Simulation summary

Q: What does a learned potential, on a structure that the potential relaxed and DFT didn't give for tetragonal Sc3P4 (P4/nmm)?
A: The equilibrium volume V_0 from ML force field relaxation only (no DFT relaxation) is 17.64 Å³ per atom, the MLFF formation energy E_form of the MLFF-optimised structure without DFT re-optimisation is -1.228 eV per atom and the MLP-predicted formation energy with respect to competing phases for a structure relaxed by the MLP only, without DFT is 173 meV atom⁻¹.

Q: What does HSE06 give for NaGdSiS4 (Pnma)?
A: The net magnetization is 1.0 Bohr magnetons per atom.

Q: What does r2SCAN+rVV10 give for orthorhombic Rb3Mg2HgBi3 (Pmmn)?
A: The formation energy from the elements is -0.5 eV per atom.

Task: estimate the r²SCAN result for RbY(SeO3)2 (Pnma).
Answer: static ε_r 8

As measured, NaSbS2 (β, NaCl type, high-temperature modification, Fm-3m) has a density of 3.6 g/cm³ (X-ray density).
Task: estimate the r²SCAN result for monoclinic NaSbS2 (C2/c).
Answer: D_calc 3.56 g/cm3, formation energy ΔE_cp relative to the most competing phases -55 meV atom⁻¹ and cohesive energy per atom 3.19 eV per atom

Task: estimate the PET-MAD-S 1.6 (machine-learned potential) result for tetragonal TiNb2CN2 (I4/mmm).
Answer: elastic stiffness c44 100.1 GPa, Poisson's ratio from the Hill-averaged bulk and shear moduli 0.279, polycrystalline P-wave velocity 7.641 km/s, transverse wave speed c_T in a polycrystalline solid 4.232 km/s and Debye temperature from elastic constants 637.3 K

Task: estimate the SevenNet-l3i5 (machine-learned potential) result for tetragonal ZrVC2 (P4/mmm).
Answer: minimum optical phonon frequency ω_min at the Γ point (imaginary modes negative) -152.0 cm^-1

Experiment gives unstrained Au (Fm-3m) a volume of 16.96 Å³/atom (diffraction).
Task: estimate the PBEsol result for Au (biaxially strained by +2% in the (001) plane).
Answer: volume per atom 17 Å³ per atom